Simulation summary

Formula & Space group & Case & Functional & Lattice thermal conductivity along c at 300 K by the Boltzmann equation in HSE06 [W/(m K)] & measured \\
\hline
beta-Y2Si2O7 & C2/m & temperature: 300 & HSE06 & 9.69 & thermal conductivity 6.3 W/(m K) (polycrystal, 295 K, steady-state thermoreflectance) \\
zinc blende beryllium selenide & F-43m & temperature: 300 & HSE06 & 109.45 & - \\
ilmenite-type magnesium metagermanate & - & temperature: 300 & HSE06 & 13.96 & - \\